First-principles data

| crystal | symmetry | method | V/N [Å³ per atom] | lab value |
|---|---|---|---|---|
| C<sub>16</sub>H<sub>14</sub> | P2<sub>1</sub> | r2SCAN+rVV10 | 9.0 | volume = 9.51 Å³/atom (150 K, diffraction) |
| V<sub>6</sub>B<sub>3</sub>C | Amm2 | DFT (r2SCAN) | 9.6 | - |